Simulation summary

La2IrPt (space group P-3m1) | r²SCAN | lanthanum 5d density of states at the Fermi energy per eV per lanthanum atom: 0.70 | lanthanum 4f density of states at the Fermi energy per eV per lanthanum atom: 0.066 | iridium 5d density of states at the Fermi energy per eV per iridium atom: 0.16 | platinum 5d density of states at the Fermi energy per eV per platinum atom: 0.10
Ta6Te (space group C2/c) | r²SCAN | formation energy: 0.10 eV/atom
Mn2FeZnC (space group No. 123) | r²SCAN | largest spin magnetic moment in an atom-centered sphere: 2.96 Bohr magnetons
Pnnm CaCl2(110) on R-3m B6P(10-11) | r2SCAN+rVV10 with HSE06 band edges | band offset VBM(CaCl2) − VBM(B6P): -1.55 eV | band offset CBM(CaCl2) − CBM(B6P): 2.29 eV
Zn3V2O8 (trizinc divanadate) (space group No. 64), (110) face, O termination above a half layer of O and ZnVO | r²SCAN | filled surface-state level above Ev: 0.25 eV | directionally averaged tensile surface stress: 1.1 N/m
RuPd2Pt (space group No. 99) | r²SCAN | Ru 4d electron count per atom (filled states): 7.1 | normalized first moment of the occupied Ru 4d projected density of states about EF: -3.08 eV | Pd 4d electron count per atom (filled states): 9.2 | normalized first moment of the occupied Pd 4d projected density of states about EF: -2.94 eV | Pt 5d electron count per atom (filled states): 8.8 | normalized first moment of the occupied Pt 5d projected density of states about EF: -3.93 eV
CaAl2Te4 (space group No. 125) | HSE06 with spin–orbit coupling | Seebeck coefficient Sa of the undoped material at 900 K: -452 μV K⁻¹ | intrinsic Seebeck coefficient along the c axis at 900 K: -485 μV K⁻¹
RbAuS2O8 (space group No. 2) | r²SCAN (remark: doubtful: two programs disagree under PBEsol) | lattice constant b: 5.042 angstrom [lab value: a = 4.236, b = 4.975, c = 8.89 Å (single crystal, single-crystal diffraction, on the paper's own axes)]
HfTi3N2 (space group C2/m) | HSE06 | computed electronic band gap: 0.00 eV
Rb2NaEuCl6 (space group No. 225) | r2SCAN+rVV10 shifted to the HSE06 gap | static refractive index n(0): 1.64 | clamped-ion dielectric permittivity ε(∞): 2.68 | refractive index at 589 nm: 1.69 | E_onset (direct absorption, α = 1/μm): 2.67 eV | computed absorption onset energy minus bandgap: 0.09 eV
BaTa2O6 (space group P4/mmm) | HSE06 | mean atomic volume: 14.0 Å³/atom
MgCdZn2O4 (space group No. 6), (010)-plane biaxial strain: -1% | PBEsol (remark: doubtful: the k-mesh, or the interpolation on it, may be too coarse) | ε(0): 9.6
MoCo3Si4 (space group No. 146), (10-10)-plane biaxial strain: -1.5% | PBEsol | mean atomic volume: 11.5 Å³/atom
CrIrTe (space group No. 63) | r2SCAN+rVV10 | formation energy: -0.17 eV/atom
tetragonal SnO(001) with a cubic K2Pt(111) overlayer | r2SCAN+rVV10 with HSE06 band edges | band offset VBM(K2Pt) − VBM(SnO): 0.38 eV | band offset CBM(K2Pt) − CBM(SnO): 1.96 eV
ZnVP2O7 (space group No. 2) | r2SCAN+U | EFG Vzz (Zn): 7.82 ×10²¹ V/m² | asymmetry parameter η of the Zn EFG tensor: 0.42 | magnitude of the Zn quadrupole coupling constant: 23.1 MHz | highest Zn NQR frequency: 6.71 MHz | EFG Vzz (V): -2.11 ×10²¹ V/m² | asymmetry parameter η of the V EFG tensor: 0.74
Pb4MnSb6S14 (space group No. 14) | r²SCAN | Pb 6s electron count per atom (filled states): 2.0 | band center ε_6s − E_VBM of occupied Pb states: -7.34 eV | Pb 6p electron count per atom (filled states): 1.5 | Mn 3d electron count per atom (filled states): 5.3 | band center ε_3d − E_VBM of occupied Mn states: -2.73 eV | Sb 5s electron count per atom (filled states): 1.8
FrHTe (space group No. 38) | r2SCAN+rVV10 shifted to the HSE06 gap | real part of the refractive index for E ∥ a at 589 nm: 2.91 | refractive index along the b axis at 589 nm: 2.05 | refractive index along the c axis at 589 nm: 2.02
InAl3AsBi3 (space group Amm2) | MACE-MPA-0 (machine-learned potential) (remark: without LO-TO splitting) | highest phonon wavenumber at q = 0 (without LO–TO splitting): 284 cm⁻¹
Nb10Si3B3 (space group No. 42) | r²SCAN | modulus of elasticity in shear: 155 GPa | modulus of elasticity: 377 GPa | Poisson's ratio: 0.22 | volumetric mass density: 7.39 g cm⁻³ | bulk modulus under hydrostatic loading: 222 GPa | Ranganathan–Ostoja-Starzewski anisotropy index: 0.04
RbZnI3 (space group No. 36) | HSE06 | computed minimum direct band gap: 4.06 eV | computed energy gap including spin-orbit interaction: 3.77 eV | computed minimum direct band gap with spin-orbit coupling: 3.77 eV
LiRh2Si2 (space group No. 127) | HSE06 with spin–orbit coupling | thermoelectric power of the undoped crystal at room temperature with density-of-states scattering: -14 μV K⁻¹ | thermoelectric power of the undoped crystal at 600 K with density-of-states scattering: -11 μV K⁻¹ | thermoelectric power of the undoped crystal at 900 K with density-of-states scattering: -6 μV K⁻¹
Y2GeCl2 (space group No. 164) | r2SCAN+rVV10 | effective mass of electrons: 0.32 m_0
WMo2Re (space group No. 123) | RPA@r2SCAN | formation energy: 0.06 eV/atom
Tm2Ni12P7 (space group No. 174) | r²SCAN | spectral width of the hyperbolic regime: 0.00 eV | mean imaginary dielectric constant ε₂ due to interband transitions at wavelengths of 800 to 2500 nm: 41
Sr2Ni3RuGe4 (space group No. 21) | HSE06 | formation energy: -0.52 eV/atom
C18H24CuN6O6 (space group No. 2) | r2SCAN+rVV10 | opposite-spin valence band edge below the VBM: 0.36 eV | spin splitting between the conduction band edges: 1.65 eV
La3AuO6 (space group No. 10), positive charge carriers (holes) | r2SCAN with spin–orbit coupling | (S²σ/τ)_max at room temperature: 13 ×10¹⁰ W/(m K² s) | (S²σ/τ)_max at T = 600 K: 20 ×10¹⁰ W/(m K² s) | (S²σ/τ)_max at T = 900 K: 21 ×10¹⁰ W/(m K² s)
Na(N2H4)2(BH4) (space group No. 9) | HSE06 | computed electronic band gap: 6.78 eV
MoRuIrO6 (space group P3m1) | r²SCAN | formation energy: -1.18 eV/atom
Lu3Pt4 (space group No. 148) | r²SCAN | spectral width of the hyperbolic regime: 0.00 eV | mean imaginary dielectric constant ε₂ due to interband transitions at wavelengths of 800 to 2500 nm: 48
CaIn(BO3)2 (space group No. 148) | r²SCAN | TMF: 161 K | Weiss temperature: 161 K